Calculated properties

compound, space group, system, theory, remark, result, observed
IrSrGe₃, "I4mm, #107", -, DFT-r2SCAN, -, density of states N(E) averaged over approximately E_F ± 0.2 eV 0.332 states/eV per atom; free-carrier plasma energy averaged over all directions 4.082 eV; ω_p (basal plane) 3.720 eV; intraband plasma energy for polarisation parallel to the c axis 4.723 eV; ρ × λ (directional average) 19.74 10⁻¹⁶ Ω m²; basal-plane ρλ 24.46 10⁻¹⁶ Ω m², -
NbTiZr₂N, "P4/mmm, #123", -, DFT-r2SCAN, -, perceptual lightness L* 79; color coordinate a* -1; b* 5; chroma (C*_ab) 5, -
BaSr2Ca3O6, C2, -, DFT-r2SCAN, -, hole effective mass (harmonic mean over directions) 2.466 m₀, -
SnBi₂Te₄, "R-3m, #166", -, r²SCAN+rVV10, -, Pugh's ductility index (B/G) 1.52; speed of sound (longitudinal) 2.86 km/s; shear sound velocity 1.69 km/s; average sound velocity 1.88 km/s; Debye temperature T_D 172 K; minimum lattice thermal conductivity 0.33 W m⁻¹ K⁻¹, "Debye temperature = 184 K (single crystal, calorimetric, T^3 term of low-temperature heat capacity)"
MoSi2-type Au2Al, I4/mmm, -, DFT-r2SCAN, -, imaginary dielectric function ε_2 (interband only) at 0.5 eV 6.5; imaginary dielectric function ε_2 (interband only) at 0.75 eV 8.8; imaginary dielectric function ε_2 (interband only) at 1 eV 14; imaginary dielectric function ε_2 (interband only) at 1.25 eV 23; imaginary dielectric function ε_2 (interband only) at 1.5 eV 21; imaginary dielectric function ε_2 (interband only) at 2 eV 19, -
luzonite-type InGa3P4, P-43m, P on Ga's site, DFT-HSE06, -, (2+/+) thermodynamic transition level above the valence band edge 1.09 eV; (2+/+) thermodynamic transition level below the conduction band edge 0.96 eV; (+/0) thermodynamic transition level above the valence band edge 1.21 eV; (+/0) thermodynamic transition level below the conduction band edge 0.84 eV; (0/-) thermodynamic transition level above the valence band edge 1.81 eV; (0/-) thermodynamic transition level below the conduction band edge 0.24 eV, -
TlGaF₆, "R-3, #148", -, DFT-r2SCAN, -, min. optical phonon freq. at Γ (imag. as negative) 120.8 cm-1; average ε_∞ 2.554; direction-averaged n(0) 1.598, -
GaMg₅Ca₆, "Immm, #71", -, DFT-r2SCAN, -, "ħω_p 4.25 eV; v_F,rms 5.60 ×10⁵ m/s; ρλ 16.3 ×10⁻¹⁶ Ω m²; ħω_p,min 3.99 eV; ω_p,max 4.38 eV; ρ_0λ along the best axis 15.7 ×10⁻¹⁶ Ω m²", -
Ti6PdAl, C2/m, -, DFT-r2SCAN, -, "normalized volume derivative of the magnetic moment, (V/M)(dM/dV) 2.45; bulk modulus B 114 GPa", -
Nb3MoB8, P6/mmm, -, DFT-r2SCAN, -, bulk modulus B_0 302 GPa, -
MoO, R3m, -, DFT-r2SCAN, -, atomic volume 12 Å^3/atom, -
Zn₄MgSeTe₄, "Imm2, #44", under uniaxial strain of +1.2% in the [001] direction, DFT-HSE06, -, calculated electronic band gap 2.2 eV, -
V₂ZrLi₃S₆, "C2/m, #12", -, DFT-r2SCAN, -, distance to the convex hull 0.0 meV atom⁻¹; atomisation energy per atom 4.68 eV per atom; ρ 3.35 g/cc, -
In₂Pd₄CaSr, "P-6m2, #187", -, DFT-r2SCAN, -, imaginary dielectric function ε_2 (interband only) at 3 eV 6.1; imaginary dielectric function ε_2 (interband only) at 5 eV 3.4, -
orthorhombic yttrium orthoaluminate, -, -, PBE0, -, electronic dielectric constant 3.69, "electronic permittivity = 3.625 (orthorhombic distorted perovskite (Pbnm), single crystal, along b, 300 K, spectroscopic ellipsometry)"
NaSb, "P2₁/c, #14", n-type conduction, r²SCAN+SOC, "The undoped crystal's own electrons and holes change the coefficient by 10 μV/K or more up to 10¹⁸ per cm³ at 600 K and up to 10¹⁹ at 900 K, and the second set's often at heavier doping and lower temperature too. Those values hang on the gap, and on giving electrons and holes the same relaxation time. r2SCAN usually makes a gap too narrow. HSE06 gives these bands a gap of 0.89 eV", highest power factor normalised by the relaxation time at 300 K 5.0 ×10¹⁰ W/(m K² s); highest power factor normalised by the relaxation time at 600 K 16 ×10¹⁰ W/(m K² s); highest power factor normalised by the relaxation time at 900 K 28 ×10¹⁰ W/(m K² s), -